Interstitial H (H(i)) in ScBiO4 in #65 was studied in r²SCAN with HSE06 band edges, where its (0/+1) CTL above the VBM equals 1.74 eV and its (0/+1) CTL below the CBM equals 0.01 eV. Within WC, Sr4As2Te in #227 is found to have a formation energy per atom of -1.23 eV per atom. Zr substituting for Lu (ZrLu) in LuAG in #230 was studied in r²SCAN with HSE06 band edges, where its emission FWHM at 300 K for hole capture in charge state 0 equals 0.67 eV. 3R-tungsten disulfide in #160 (+3.6% strain applied along the [11-20] axis) was studied in rev-vdW-DF2, where its E(ε) − E(0) equals 14.41 meV/atom and its longitudinal stress in uniaxial tension (+) or compression (−) equals 7.064 GPa. A dilute solid solution of selenium in CoTiAs in #62 was studied in DFT-r2SCAN (remark: it replaces As; with a chemical potential of -1.48 eV for the replaced atom), where its enthalpy of solution from the pure element equals -0.84 eV. Ga2VTa8 in #12 was studied in DFT-r2SCAN, where its ε2 at 3 eV excluding the intraband (Drude) term equals 17 and its ε2 at 5 eV excluding the intraband (Drude) term equals 14. ZnAl4S7 in Pmn21 (at 600 K) was studied in r²SCAN+rVV10, where its grain-interior phonon thermal conductivity parallel to a at 100 nm grain size equals 1.1 W/mK, its κL along b in a single 100 nm grain equals 1.1 W/mK and its lattice thermal conductivity along the c axis within a single 100 nm grain equals 1.6 W/mK. Within DFT-r2SCAN, WC-type vanadium nitride is found to have a K0 of 358 GPa. Measurements on VN (Fm-3m) find a bulk modulus of 267.7 GPa (film, from elastic constants measured by line-focus acoustic microscopy). Within DFT-PBEsol, BiAgK2Rb3Sb in #160 is found to have a volume per atom of 39.1 Å3/atom. Pb2HgZnS4 in P3m1 was studied in DFT-HSE06, where its volume per atom equals 28.3 Å3/atom. Within r²SCAN+SOC, electrons in the conduction band of YScB2O6 in #148 is found to have a maximum S²σ/τ at 300 K of 15 ×10¹⁰ W/(m K² s), a maximum S²σ/τ at 600 K of 27 ×10¹⁰ W/(m K² s) and a maximum S²σ/τ at 900 K of 30 ×10¹⁰ W/(m K² s). Within DFT-HSE06, SnHgCuAgS4 in #82 is found to have a theoretical minimum vertical gap between the valence and conduction bands of 0.74 eV and a theoretical E_gap with SO coupling of 0.72 eV.